DFT results

strontium ferromolybdate [I4/m, #87] / r²SCAN+U / inverse volume compressibility 170 GPa
Ba2AgZnN [P21/m, #11] / r²SCAN+rVV10 / inverse volume compressibility 30.5 GPa
LaAgSe2 [P212121] / r²SCAN+rVV10 / inverse volume compressibility 49.1 GPa
GaSe [C2/m] / r²SCAN+rVV10 / inverse volume compressibility 12.2 GPa [experimental value: GaSe (P-6m2): bulk modulus = 35.5 GPa (synchrotron X-ray diffraction in a diamond anvil cell)]
Sr2ScAlO5 [Ima2, #46] / r²SCAN / inverse volume compressibility 120 GPa
FrLiS [P4/nmm] / r²SCAN+rVV10 / inverse volume compressibility 23.4 GPa
LaScIn2 [P4/mmm, #123] / r²SCAN / inverse volume compressibility 57.0 GPa
Ca2NiIr4Ge3 [P-4m2, #115] / r²SCAN / inverse volume compressibility 155 GPa
La8Sn5Te [I-4, #82] / r²SCAN / inverse volume compressibility 49.5 GPa
ErAgW2O8 [C2/m] / r²SCAN / inverse volume compressibility 121 GPa
C2H3InO5 [I-42d] / r²SCAN+rVV10 / inverse volume compressibility 39.1 GPa
Ca4Ti4GeSi3O20 [P1, #1] / r²SCAN / inverse volume compressibility 124 GPa
triclinic magnesium pyrovanadate / r²SCAN / inverse volume compressibility 84.1 GPa
Hf6Zn6N [Fd-3m, #227] / r²SCAN / inverse volume compressibility 126 GPa
Sc3PN [Cmcm, #63] / r²SCAN / inverse volume compressibility 123 GPa
2H-barium nickelate [P63/mmc, #194] / r²SCAN+U / inverse volume compressibility 97.8 GPa